AlGeTe (space group R-3m) | hybrid DFT (HSE06) | computed band gap 1.14 eV
Ag2Cu3 (space group R-3m) | hybrid DFT (HSE06) | computed band gap 0.00 eV
VO2F (space group Cc) | hybrid DFT (HSE06) | computed band gap 2.92 eV
Y2CuAl (space group P4/mmm) | hybrid DFT (HSE06) | computed band gap 0.00 eV
Co2Ni (space group Fd-3m) | DFT (r2SCAN) | computed band gap 0.00 eV
Si2CGe (space group P3m1), +2.4% biaxial strain in the (0001) plane | vdW-DF3-opt1 | computed band gap 0.00 eV
Ni4GeAs (space group P21/m) | DFT (r2SCAN) | computed band gap 0.00 eV
telluropalladinite (Pd9Te4) | DFT (r2SCAN) | computed band gap 0.00 eV
Mg2AuRh (space group Fm-3m), on the lattice of Mg2AuAg | hybrid DFT (HSE06) | computed band gap 0.00 eV
C8H12O4 (space group P-1) | rVV10 | computed band gap 3.13 eV
CdSe (space group R-3m) | HSE06+D3 | computed band gap 1.34 eV; vs measured: CdSe (phase not stated): band gap = 1.74 eV (bulk, direct)
ilmenite-type MgGeO3 (space group R-3) | r2SCAN0 | computed band gap 7.25 eV; vs measured: MgGeO3 (Pbca): optical gap = 5.68 eV (polycrystal, 295 K, diffuse reflectance)
A15 Mo3Al (space group Pm-3n) | LDA (VWN) | computed band gap 0.00 eV; vs measured: band gap = 0 eV (A15, a metal, no gap)
SrAu (space group R-3m) | hybrid DFT (HSE06) | computed band gap 0.00 eV
Ag2CdSiSe4 (space group I-4) | G0W0 with spin-orbit coupling | computed band gap 1.83 eV
Sr3MoO6 (space group P21/c), pressurized to 8 GPa | DFT-PBEsol | computed band gap 2.41 eV